DFT results

1. defect chalcopyrite cadmium gallium selenide: DD-RSH-CAM with spin-orbit coupling calculated band gap 2.75 eV [expt.: band gap 2.47 eV (powder, 295 K, diffuse reflectance)]
2. trigonal HgAs$_{2}$O$_{6}$ in P$\bar{3}$1m: DD-r²SCANH with spin-orbit coupling calculated band gap 3.38 eV
3. rhombohedral Sc$_{8}$C$_{4}$N in R$\bar{3}$m: r²SCAN calculated band gap 0.00 eV
4. tetragonal PtLaSi$_{3}$ in I4mm: HSE06 calculated band gap 0.00 eV
5. tetragonal Ga$_{4}$Fe$_{2}$Li in I4/mmm: r²SCAN calculated band gap 0.00 eV
6. NbO2 in P2/c: HSE06 calculated band gap 0.00 eV [expt.: NbO2 (I41/a): band gap 0.88 eV]
7. CsK2TlBr4 in P2/m: HSE06 calculated band gap 4.61 eV
8. monoclinic TiSc$_{2}$CaP$_{4}$ in P2/m: HSE06 calculated band gap 0.00 eV
9. CaPtF6 in P-31c: r²SCAN calculated band gap 3.16 eV
10. triclinic C$_{22}$H$_{24}$CdCl$_{2}$N$_{8}$O$_{2}$S$_{2}$ in P$\bar{1}$: HSE06 calculated band gap 4.18 eV
11. K5AuI4 in I4/mmm, (100) surface, 9.8 Å film: HSE06 calculated band gap 3.38 eV
12. BaIn2O4 in P63: HSE06 calculated band gap 3.04 eV [expt.: BaIn2O4 (monoclinic, P21/c): band gap 2.8 eV (powder, diffuse reflectance)]
13. Li2TcO3 in C2/c: HSE06 calculated band gap 3.06 eV
14. Sr2Mo2CP2 in C2/m, on the lattice of Sr2Mn2CP2: PBEsol calculated band gap 0.00 eV
15. Pr3Sn5 in Cmcm: r²SCAN (remark: 4f levels left out) calculated band gap 0.00 eV
16. tetragonal NiLaO$_{3}$ in P4/mbm: HSE06 calculated band gap 0.00 eV [expt.: NiLaO3 (phase not stated): band gap 0 eV (metallic, no gap)]